rhombohedral La2MgGeO6 [R-3], Cd_La, 1 in 6
functional: MACE-MPA-0 (machine-learned potential)
substitution energy E_sub: 6.56 eV

rhombohedral InLuB2O6 [R-3]
functional: PBEsol
remark: without LO-TO splitting
maximum zone-center phonon frequency (no LO-TO splitting): 1222 cm^-1

trigonal ThNa2P2 [P-3m1]
functional: r2SCAN
E_form: -1.05 eV per atom

BiTiSbO6 [P312]
functional: r2SCAN
elastic shear modulus: 66.5 GPa
Young's modulus (Y): 174 GPa
negative ratio of transverse to axial strain: 0.31
theoretical density: 6.70 g/cm3
bulk modulus of elasticity: 143 GPa
AU: 0.74

tetragonal Rb2CsHTe [P4/mmm]
functional: r2SCAN+rVV10 shifted to the HSE06 gap
static index of refraction (electronic only): 1.97
electronic dielectric constant: 3.88
optical constant n at 589 nm: 2.09
Δn(λ → ∞): 0.018
birefringence value (Δn) at λ = 589 nm: 0.027
Abbe number: 10

monoclinic Sn2ZnBr6 [C2/c]
functional: r2SCAN+rVV10
EFG Vzz (Zn): -1.41 ×10²¹ V/m²
ηQ(Zn): 0.54
absolute value of eQV_zz/h at the zinc nucleus: 4.15 MHz
Zn NQR frequency ν_NQR (highest line): 1.18 MHz
EFG Vzz (Sn): -8.80 ×10²¹ V/m²
ηQ(Sn): 0.15

zinc-blende ZnPo
functional: SCAN+rVV10
atomic volume: 30.2 Å^3/atom
expt.: volume = 31.39 Å³/atom (diffraction)

I4/mmm MoSi2(101)/R-3m B6O(10-11) stack
functional: r2SCAN+rVV10
minimum interfacial distance: 2.06 Å
interface dipole barrier: -0.558 eV